Computed values

alpha-aluminum fluoride by PET-OMAD-S (machine-learned potential) => bulk modulus 37 GPa [expt.: bulk modulus 53.06 GPa (powder, 295 K, diamond-anvil X-ray diffraction)]
PdAgSnSb (space group P3m1) by GGA-PBEsol => density 8.818 g/cm³, mean distance to the nearest neighbour 2.735 Å, lattice constant a 4.220 Å, lattice constant c 5.552 Å, mean distance from the Ag site to its 8 nearest neighbours 2.864 Å
zinc-blende cadmium telluride (space group F4̄3m), at p = 1 GPa by r²SCAN => mean electron effective mass 0.09 electron masses [expt.: CdTe (F-43m) at ambient pressure: electron mass 0.096 m_e (298 K, density-of-states)]
RbKTe (space group F4̄3m) by DFT-LDA => mean electron effective mass 0.28 electron masses